tetragonal Nb₄Fe₄Si₇ (space group I4/mmm) by HSE06 hybrid DFT → calculated band-gap energy 0.00 eV
trigonal Th₂Pa₂O₉ (space group P-3m1) by HSE06 hybrid DFT → calculated band-gap energy 4.66 eV
tetragonal Ba₃Y₂O₆ (space group I4/mmm) by HSE06 hybrid DFT → calculated band-gap energy 3.99 eV
triclinic Cr₃Ti(PO₄)₆ (space group P1) by HSE06 hybrid DFT → calculated band-gap energy 1.15 eV
monoclinic La₂SiO₅ (lanthanum monosilicate) (space group C2/c) by r²SCAN+rVV10 → calculated band-gap energy 5.12 eV; vs observed: La2SiO5 (P21/c): optical gap 4.94 eV (undoped, indirect Tauc plot, diffuse reflectance)
monoclinic Ni₂Ru₄Pt₃ (space group C2/m) by r2SCAN meta-GGA → calculated band-gap energy 0.00 eV
V4Mn2C3 (space group P4/mmm) by r2SCAN meta-GGA → calculated band-gap energy 0.00 eV
orthorhombic RbAgCu₂Br₄ (space group I222) by HSE06 hybrid DFT → calculated band-gap energy 3.10 eV
tetragonal Ba₅Hf₄S₁₃ (space group I4/mmm) by HSE06 hybrid DFT → calculated band-gap energy 1.40 eV
cubic SrB₆ (strontium boride) (space group Pm-3m), r2SCAN-optimized structure by mBJ → calculated band-gap energy 0.17 eV; vs observed: band gap 1.15 eV (cubic hexaboride, single crystal, ARPES)
CaVI4 (space group P2/m) by r²SCAN+rVV10 → calculated band-gap energy 1.98 eV
tetragonal Cs₂AuH₅ (space group I4mm) by HSE06 hybrid DFT → calculated band-gap energy 2.34 eV
tetragonal Au₅AgSb (space group P4/mmm), -4.5% (100) biaxial strain by HSE06 hybrid DFT → calculated band-gap energy 0.00 eV
Cu2MoO5 (space group C2/m) by HSE06 hybrid DFT → calculated band-gap energy 3.07 eV
orthorhombic LaOSe (space group Cmce) by HSE06 hybrid DFT → calculated band-gap energy 1.40 eV
triclinic C₂₀H₂₄CoN₁₄O₄ (space group P-1) by r²SCAN+rVV10 → calculated band-gap energy 1.82 eV
trigonal LiLaTe₂ (space group P-3m1) by HSE12 → calculated band-gap energy 1.96 eV
orthorhombic CaYGa₃ (space group Cmcm) by r2SCAN meta-GGA → calculated band-gap energy 0.00 eV
tetragonal CrTiWO₆ (space group P4₂nm) by r²SCAN+U → calculated band-gap energy 1.20 eV
MgCdCuInSe4 (space group Cm) by HSE12s → calculated band-gap energy 1.15 eV
hexagonal Mo₃Co₂Ni (space group P-6m2), at the lattice parameters of Mo₃Ru₂Ni by r2SCAN meta-GGA → calculated band-gap energy 0.00 eV
monoclinic C₂₄H₁₄N₂O₂Te₂ (space group P2₁/c) by HSEsol → calculated band-gap energy 1.57 eV
antifluorite Li2S (space group Fm-3m) by HSE06 hybrid DFT → calculated band-gap energy 4.33 eV
rhombohedral CdAlSbS (space group R3m) by r2SCAN meta-GGA → calculated band-gap energy 0.66 eV